formula	space group	lab value	theory	volume [Å³/atom]
RbGaBr4	Pnma	-	r²SCAN+rVV10	34.9
K2WO4	C2/m	volume 18.36 Å³/atom (diffraction)	r²SCAN+D4	18.0